## Cu4AgLi5 (Cmmm, orthorhombic)
PBEsol results
volume per atom: 13.4 Å³ per atom

## FeSrF6 (P-1, triclinic)
r²SCAN+U results
volume per atom: 12.6 Å³ per atom

## Pt2BaAs (I4_1/amd, tetragonal)
r²SCAN+rVV10 results
volume per atom: 27.4 Å³ per atom

## hollandite TiO2 (I4/m, tetragonal)
r2SCAN results
volume per atom: 12.8 Å³ per atom
expt.: TiO2 (P42/mnm): volume = 10.38 Å³/atom (diffraction)

## AuI (F-43m, cubic)
r2SCAN results
volume per atom: 33.7 Å³ per atom
expt.: AuI (P42/ncm): volume = 32.48 Å³/atom (diffraction)

## HfGaIr2 (Fm-3m)
HSE03 results
volume per atom: 15.7 Å³ per atom

## TaMn3 (P3m1)
PBEsol results
volume per atom: 12.3 Å³ per atom

## Cr2Na2AsSe6 (C2/m, monoclinic)
r2SCAN results
volume per atom: 22.8 Å³ per atom

## MgCN2 (Pnma)
r²SCAN+rVV10 results
volume per atom: 10.4 Å³ per atom

## AgLiPd2Nb2 (Amm2, orthorhombic)
LDA results
volume per atom: 15.3 Å³ per atom

## RhLaTe (F-43m, cubic)
PBEsol results
volume per atom: 24.6 Å³ per atom

## RhMgKH6 (F-43m, cubic)
r2SCAN results
volume per atom: 10.4 Å³ per atom

## FeGdBa2O6 (Fm-3m, cubic)
r²SCAN+U results
volume per atom: 14.0 Å³ per atom

## AlLiI4 (I-4, tetragonal), -1% biaxial strain parallel to (100)
r2SCAN results
volume per atom: 40.9 Å³ per atom

## AuIrVNb5 (Pmm2, orthorhombic)
SOGGA results
volume per atom: 16.3 Å³ per atom

## Ti2SeS (P-3m1)
r2SCAN results
volume per atom: 16.0 Å³ per atom